Calculated properties

Calculations on BaNi4In6 (space group I-42m) with r2SCAN meta-GGA yield a bulk modulus of 82 GPa. Calculations on AlBAsSb (space group R3m) with PET-OMAD-S (machine-learned potential) yield a bulk modulus of 60 GPa. Calculations on low-temperature Mn4Al11 with r2SCAN meta-GGA yield a bulk modulus of 92 GPa. With r2SCAN meta-GGA, we obtain for Mn4Se3S2 (space group C2/m) a bulk modulus of 58 GPa. With PBE+D3, we obtain for zinc-blende CdSe (space group F-43m) a bulk modulus of 50 GPa. In experiments on CdSe (P63mc), the bulk modulus is 53.4 GPa. With r2SCAN meta-GGA, we obtain for BaGa4O7 (space group P63/m) a bulk modulus of 150 GPa. Calculations on alpha-chromic oxide with DFT (PBE) yield a bulk modulus of 207 GPa. In experiments on it, the bulk modulus is 238 GPa (eskolaite, isothermal). With r2SCAN meta-GGA, we obtain for La3Mg (space group P4/mmm) a bulk modulus of 27 GPa. Calculations on GaSbSSe3 (space group P1) with DFT (PBEsol) yield a bulk modulus of 14 GPa. Calculations on Sc4RhPd2In (space group R-3m) with r2SCAN meta-GGA yield a bulk modulus of 111 GPa. Calculations on Y4RhAl3 (space group Pmm2) with r2SCAN meta-GGA yield a bulk modulus of 66 GPa. With r2SCAN meta-GGA, we obtain for NaAg2 (space group Fd-3m) a bulk modulus of 54 GPa.